{"compound": "Ag6TaF12", "space_group": "R-3", "method": "HSE06", "largest sphere-integrated Ag moment magnitude [μB]": 0.11}
{"compound": "O3-potassium chromium disulfide", "method": "r²SCAN", "T_MFA [K]": 223, "θCW [K]": 221, "measured": "Curie-Weiss temperature 112 K"}
{"compound": "Sr2ZnNi2(PO4)4", "space_group": "P1", "method": "r2SCAN+U", "ΔEf [eV per atom]": -2.4}
{"compound": "Ba2CaNi3F12", "space_group": "R-3m", "method": "r2SCAN+U", "shortest Ni–F bond length [angstrom]": 1.97, "shortest Ca–F bond length [angstrom]": 2.44, "shortest Ba–F bond length [angstrom]": 2.53}
{"compound": "Cs3Rb2I5", "space_group": "C2/m", "system": "(100) surface, 7.6 Å film", "method": "mBEEF", "theoretical E_gap [eV]": 3.2}
{"compound": "CuIn2PSe2", "space_group": "I-4m2", "system": "(116) surface, ending in Se over CuIn2P", "method": "r2SCAN+rVV10", "directionally averaged tensile surface stress [N/m]": 0.3}
{"compound": "BaRh2Cu3", "space_group": "Cmcm", "method": "r²SCAN", "Drude plasma frequency [eV]": 2.70, "Fermi-surface rms average of vF [×10⁵ m/s]": 3.23, "figure of merit ρ0λ [×10⁻¹⁶ Ω m²]": 24.9, "minimum plasma frequency [eV]": 1.12, "maximum plasma energy ħω_p [eV]": 4.10, "ρλ along the most favorable axis [×10⁻¹⁶ Ω m²]": 11.9}
{"compound": "MnGa4", "space_group": "Im-3m", "system": "Ga interstitial migration, path: the easiest", "method": "r2SCAN on a learned potential's paths", "E_mig [eV]": 0.43}
{"compound": "CaCoNiAs2", "space_group": "I-4m2", "method": "r²SCAN", "Ca 3d partial density of states at the Fermi level per eV per Ca atom": 0.20, "Co 3d partial density of states at the Fermi level per eV per Co atom": 0.57, "Ni 3d partial density of states at the Fermi level per eV per Ni atom": 0.35, "As 4s partial density of states at the Fermi level per eV per As atom": 0.034, "As 4p partial density of states at the Fermi level per eV per As atom": 0.26}
{"compound": "disodium triselenide (Na2Se3)", "space_group": "Pnma", "system": "Br substitutional on Se (BrSe), Wyckoff 4c, x = 0.02, y = 0.25, z = 0.65", "method": "HSE06", "remark": "further charges may be stable", "ε(+1/-1) − Ev [eV]": 0.53, "Ec − ε(+1/-1) [eV]": 0.87}
{"compound": "KSi3As3", "space_group": "Pbam", "method": "r²SCAN", "mass density [g/cm³]": 3.23, "energy relative to competing phases [meV atom⁻¹]": -53, "crystal binding energy relative to isolated atoms [eV per atom]": 3.69}
{"compound": "zinc-blende aluminium nitride", "system": "carriers: electrons", "method": "HSE06 with spin-orbit coupling where it matters, over all directions", "average electron effective mass [mₑ]": 0.37}
{"compound": "C9H8N2O", "space_group": "P21", "method": "r2SCAN+rVV10", "shortest C–H bond length [angstrom]": 1.08, "shortest C–O bond length [angstrom]": 1.23, "shortest C–N bond length [angstrom]": 1.33, "C–C nearest-neighbor distance [angstrom]": 1.36}
{"compound": "ordered CdTe0.5S0.5", "space_group": "P3m1", "method": "r2SCAN+rVV10", "average volume per atom [Å³ per atom]": 30}
{"compound": "delafossite ScCuO2", "space_group": "R-3m", "system": "uniaxial strain ∥ [1-100]: -1.6%", "method": "rVV10", "average volume per atom [Å³ per atom]": 13, "measured": "unstrained ScCuO2 (R-3m): volume 12.75 Å³/atom (diffraction)"}
{"compound": "Mg2TeSe", "space_group": "Cm", "method": "r2SCAN+rVV10", "mean onsite force constant of the magnesium atoms [N/m]": 89, "mean onsite force constant of the tellurium atoms [N/m]": 100, "mean onsite force constant of the selenium atoms [N/m]": 104}
{"compound": "Ca3LaIr2", "space_group": "C2/m", "method": "r²SCAN", "hyperbolic bandwidth [eV]": 0.00, "average interband ε₂ between 800 and 2500 nm": 32}
{"compound": "chromium aluminium carbide (Cr2AlC)", "space_group": "R-3m", "method": "r²SCAN", "magnetization M [μ_B/atom]": 0.0}
{"compound": "La3RhPdPtSn3", "space_group": "P-6", "method": "r²SCAN", "average QTAIM charge of La [e]": 1.48, "average QTAIM charge of Rh [e]": -1.06, "average QTAIM charge of Pd [e]": -1.17, "average QTAIM charge of Pt [e]": -1.58, "average QTAIM charge of Sn [e]": -0.21}
{"compound": "MnAl3", "space_group": "I4/mmm", "method": "r²SCAN", "11 component of the elastic stiffness tensor in Voigt notation [GPa]": 158, "12 component of the elastic stiffness tensor in Voigt notation [GPa]": 51.1, "13 component of the elastic stiffness tensor in Voigt notation [GPa]": 29.8, "33 component of the elastic stiffness tensor in Voigt notation [GPa]": 178, "44 component of the elastic stiffness tensor in Voigt notation [GPa]": 78.5, "66 component of the elastic stiffness tensor in Voigt notation [GPa]": 80.6}
{"compound": "Ni4Au3", "space_group": "I4/mmm", "system": "spins ferromagnetic", "method": "HSE06", "magnetization M [μ_B/atom]": 0.4}
{"compound": "Lu4AuCu2Ga", "space_group": "R-3m", "system": "on the lattice of Sc4AuCu2Ga", "method": "LDA", "density of states N(E) averaged over approximately EF ± 0.2 eV [states/eV per atom]": 0.611}
{"compound": "K3Ag2AuCl6", "space_group": "C2/m", "method": "GGA-PBEsol", "remark": "without LO-TO splitting", "highest-frequency Γ mode without LO–TO splitting [cm⁻¹]": 348}
{"compound": "CaSi on InGaP2(001)", "method": "r2SCAN with HSE06 band edges", "remark": "this method failed a lab check: a barrier's change between two contacts on one III–V crystal; this method failed a lab check: a barrier's change between two nitrides or other such compounds on Si or Ge", "n-type Schottky barrier [eV]": 0.36, "p-type Schottky barrier [eV]": 1.37}